Computed values

[LDA] AlTa3C2 (P63/mmc, #194), +0.5% strain applied along the [0001] axis: density of states within about 0.4 eV of the Fermi energy = 0.194 states/eV per atom
[r2SCAN+U shifted to the HSE06 gap] CaFeGe2O6 (P21/c): theoretical onset energy in excess of the band gap Eg = 1.49 eV, photon energy at which the direct absorption coefficient reaches 10 μm⁻¹ = 5.20 eV, coefficient of direct absorption for 589 nm light = 0.00 per μm, theoretical maximum power conversion efficiency of a 0.5 μm thick solar cell from direct absorption = 1.8 %
[r²SCAN] Sr4ZrTi3O12 (Pmmm): ΔE_hull = 26 meV per atom, cohesion energy = 6.51 eV per atom, density = 5.16 g/cm³
[HSE06+SOC] cadmium selenide/MgSe1−xTex (x = 0.4375), coherently strained to (001)-oriented ZnTe: conduction band step from the first layer to the second layer = 1.427 eV, valence band step from the second layer to the first layer = 0.027 eV, theoretical Eg(first layer) = 1.381 eV, theoretical Eg(second layer) = 2.835 eV
[HSEsol] AlN (F-43m), -2% uniaxial strain along [110]: atomic volume = 10.2 Å³/atom; vs experimental value: unstrained AlN (P63mc): volume = 10.43 Å³/atom (diffraction)
[PBEsol+DMFT] TiMnIr (Imma): maximum long-time d-shell magnetic moment in the paramagnetic phase = 1.297 μ_B, largest instantaneous d-shell magnetic moment = 2.373 μ_B, m*/m_band = 1.973
[r²SCAN] Ag6Mg2Sc (C2/c, #15): mean Bader charge on scandium atoms = 1.57 e, mean Bader charge on magnesium atoms = 1.55 e, mean Bader charge on silver atoms = -0.78 e
[r2SCAN+rVV10] SrTl3Na3I8 (R-3m, #166): atomic volume = 39.7 Å³/atom
[r2SCAN+U] FeFr2F6 (I4/mmm, #139): in-plane (ab) hole effective mass = 22 m_0
[r²SCAN] Zn3AuSr (I4mm, #107): formation enthalpy = -0.41 eV per atom
[r2SCAN with HSE06 band edges] WCaSr2O6 (P21/c, #14), substitutional Ni impurity at the W site (remark: further charges may be stable): number of unpaired electrons (q = +1) = 1, number of unpaired electrons (q = -1) = 1, number of unpaired electrons (q = -2) = 0.00, number of unpaired electrons (q = -3) = 1, number of unpaired electrons (q = -4) = 2
[r2SCAN+rVV10] BeTmCsSe3 (P21/m, #11): energy spacing of the two uppermost valence bands = 0.13 eV
[r²SCAN] AuHf2B2 (Cmmm, #65): theoretical Eg = 0.00 eV
[r2SCAN+rVV10] Ca6Sb2AsP (P21/c, #14), self-trapped electron polaron (remark: no self-trapped carrier was found): self-trapping energy = 0.00 eV
[HSE06+SOC] K2GeAs2 (Ibam, #72): Seebeck coefficient along a at zero doping and T = 900 K = -622 uV/K, intrinsic Seebeck coefficient along the b axis at 900 K = -482 uV/K, intrinsic c-axis thermopower at 900 K = 9 uV/K
[HSE] IrSe2 (iridium(IV) selenide) (P-1, #2): theoretical band gap of the monolayer = 1.71 eV
[r²SCAN] PuCs2F6 (P-3m1, #164): ΔE_hull = 0.0 meV per atom, cohesion energy = 4.65 eV per atom, density = 5.56 g/cm³, formation energy per atom including spin-orbit coupling = -3.559 eV per atom
[GW (G0W0 from PBEsol)] InGaN2 (P3m1), -2% uniaxial strain along [0001]: theoretical Eg = 1.21 eV; vs experimental value: In0.5Ga0.5N (alloy, wurtzite, P63mc): band gap = 1.75 eV (film, 295 K, optical absorption)
[r2SCAN with HSE06 band edges] β-gallium sesquioxide, P at an interstitial site, growth conditions giving the lowest defect formation energy: energy of formation for net charge -1 with the electron chemical potential at the VBM = 8.57 eV
[r²SCAN] Nb2TiTe4 (C2/m, #12): spontaneous magnetization = 0.088 T, spin polarisation P(EF) = 42 %
[r2SCAN+rVV10] C0.38H0.24B0.2N0.18 glass (mass density 3.118 g cm⁻³) (remark: a learned potential made the glass; the glass is under strong stress): average B Born effective charge Z* = 1.57 e, average C Born effective charge Z* = -0.13 e, average H Born effective charge Z* = 0.20 e, average N Born effective charge Z* = -1.85 e
[r²SCAN] Mo4NbTi (Cmmm, #65): elastic tensor component C44 = 82.8 GPa, elastic tensor component C55 = 144 GPa, elastic tensor component C66 = 84.7 GPa
[r²SCAN] GaIrRuMn (F-43m, #216): magnitude of the Mn spin magnetic moment with spin-orbit coupling = 3.44 μ_B
[r²SCAN] Li2LaRhO4 (P2/m): formation enthalpy = -2.10 eV per atom
[r²SCAN] MoSc6O12 (R-3, #148): bulk modulus K = 179 GPa
[r²SCAN] AuNi2Y3 (P4/mmm, #123): Re εr at 633 nm wavelength = -1.9, absorptive part ε2 of the complex permittivity for 633 nm light = 8.2
[r²SCAN] In3Au2Mg8 (Cmmm, #65): theoretical electronic band gap Eg with SOC included = 0.00 eV
[r2SCAN shifted to the HSE06 gap] huntite-type LuAl3B4O12: long-wavelength refractive index = 1.72, clamped-ion dielectric permittivity ε(∞) = 2.96, index of refraction at 589 nm = 1.73, long-wavelength refractive-index anisotropy = 0.059, double refraction for 589 nm light = 0.061, Abbe no. = 81
[r2SCAN+U] V2ZrCaO7 (C2, #5): theoretical Eg = 0.76 eV
[r2SCAN+rVV10] C8H7Br3N2O3 (P-1, #2): CBM effective mass = 4.20 m_0
[r2SCAN+rVV10] Fm-3m yttrium monoselenide (100)/Pm-3n niobium-tin(100) junction: work of separation = 1.84 J m-2, shortest distance across the interface = 2.54 angstrom, Φ(film) − Φ(substrate) = -1.09 eV
[r²SCAN] PdAu4In (C2/m): elastic tensor component C46 = 10.8 GPa